PET-OMAD-S (machine-learned potential) run on TaZr2C2N [P-3m1] finished: absolute entropy at 298.15 K = 110.46 J/(mol K)
r2SCAN+rVV10, harmonic, at constant volume run on AgLuTe2 [P-3m1] finished: harmonic heat capacity C_V at 298 K (r2SCAN) = 98.0 J/(mol K)
a learned potential, harmonic, on a structure that the potential relaxed and DFT didn't run on RhNa3Si [P4/nmm] finished: first phononic band gap edge ratio from a machine-learned interatomic potential (upper/lower, 1 when there is no gap) = 1.48, zero-point vibrational energy (ZPVE) from a machine-learning interatomic potential = 30.9 meV atom⁻¹, vibrational entropy at 298 K by a learned potential = 177.0 J/(mol K)
r2SCAN, quasi-harmonic to first order, at constant pressure run on RuTaSb [F-43m] finished: C_p(300 K) from r2SCAN = 71.1 J/(mol K)
PBEsol, harmonic run on Pb2Th5O12 [C2/m] finished: edge ratio ν_high/ν_low of the lowest-frequency vibrational band gap calculated with PBEsol (1 if no gap opens) = 1.02, phonon zero-point energy (ZPE) with the PBEsol functional = 52.2 meV atom⁻¹, PBEsol vibrational entropy S_vib at 298 K = 467 J/(mol K)
PET-OMat, anharmonic (SCPH), at 300 K (on a structure that the potential relaxed and DFT didn't) run on ordered Cs0.25Rb0.25Na0.5O [P-3m1], temperature: 300 finished: volume at 300 K from SCPH with a machine-learned potential = 18.92 Å³/atom, S_vib (300 K, SCPH, MLIP) = 65.4 J/(mol K)
r2SCAN with the coupling to phonons run on RuLaSi3 [I4mm] finished: electronic heat capacity coefficient γ_el (r2SCAN functional) = 6.73 mJ/(mol K²) [measured: Sommerfeld coefficient 6.5 mJ/(mol K²) (at a low temperature, by relaxation calorimetry, on a polycrystal)]
PBEsol run on gamma''-Ni3Nb [I4/mmm] finished: min. optical phonon freq. at Γ (imag. as negative) = 181.8 cm⁻¹, average linear thermal expansion coefficient at 300 K = 8.953 10⁻⁶/K, linear thermal expansion coefficient perpendicular to the c axis at 300 K = 7.786 10⁻⁶/K, α_c at 300 K = 11.29 10⁻⁶/K, mean Gruneisen parameter ⟨γ⟩ (300 K) = 1.914, heat capacity at 300 K under constant pressure = 95.24 J/(mol K)
PBEsol, quasi-harmonic to first order, at constant pressure, with the electrons' part, if any run on MgDy2Si2 [P4/mbm] finished: isobaric heat capacity C_p at 300 K (PBEsol) = 117.5 J/(mol K)
PBEsol, harmonic, at constant volume run on Cs2TeI6 [Fm-3m], element: Cs finished: harmonic lattice specific heat at 298 K computed with the PBEsol functional = 222.3 J/(mol K)
a learned potential, quasi-harmonic to first order, at constant pressure, on a structure that the potential relaxed and DFT didn't run on LiCuSe [F-43m] finished: MLIP-predicted specific heat at constant pressure at 300 K = 70.8 J/(mol K)
PBEsol run on B2 ZnAu [Pm-3m] finished: average linear thermal expansion coefficient at 300 K = 21.52 10⁻⁶/K, mean Gruneisen parameter ⟨γ⟩ (300 K) = 3.476, heat capacity at 300 K under constant pressure = 52.28 J/(mol K), absolute entropy at 298.15 K = 94.64 J/(mol K) [measured: linear thermal expansion coefficient 19.9 10⁻⁶/K (298 K), heat capacity 52.6 J/(mol K) (298 K)]
PBEsol, harmonic, at constant volume run on PdK3C2 [P-31m] finished: harmonic lattice specific heat at 298 K computed with the PBEsol functional = 129.6 J/(mol K)
PBEsol, harmonic, at constant volume run on BiBa3N [R3m], element: Ba finished: harmonic lattice specific heat at 298 K computed with the PBEsol functional = 120.0 J/(mol K)
PBEsol, quasi-harmonic to first order, at constant pressure, with the electrons' part, if any run on La3Po4 [I-43d] finished: isobaric heat capacity C_p at 300 K (PBEsol) = 181.3 J/(mol K)
PBEsol run on rock-salt PbSe [Fm-3m] finished: average linear thermal expansion coefficient at 300 K = 19.69 10⁻⁶/K, mean Gruneisen parameter ⟨γ⟩ (300 K) = 2.211, heat capacity at 300 K under constant pressure = 51.06 J/(mol K), absolute entropy at 298.15 K = 101.56 J/(mol K) [measured: linear thermal expansion coefficient 20 10⁻⁶/K (NaCl type), Grüneisen parameter 2 (powder, 298 K, thermodynamic), heat capacity 50.61 J/(mol K) (298.15 K), standard entropy 24.48 cal/(mol K) (clausthalite, 298.15 K)]